DFT results

Task: estimate the DFT (LDA) result for NaCl.
Answer: isotropically averaged linear thermal expansion coefficient (TEC) at 300 K 32.02 10⁻⁶/K, Grüneisen γ(300 K) 1.612, C_p at 300 K 49.64 J/(mol K) and absolute entropy at 298.15 K 68.04 J/(mol K)
When NaCl (Fm-3m) is measured, the linear thermal expansion coefficient is 39.7 10⁻⁶/K (300 K), the Grüneisen parameter is 1.58 (high-temperature limit, thermal expansivity), the heat capacity is 12 cal/(mol K) (298 K) and the standard entropy is 72.13 J/(mol K) (298.15 K).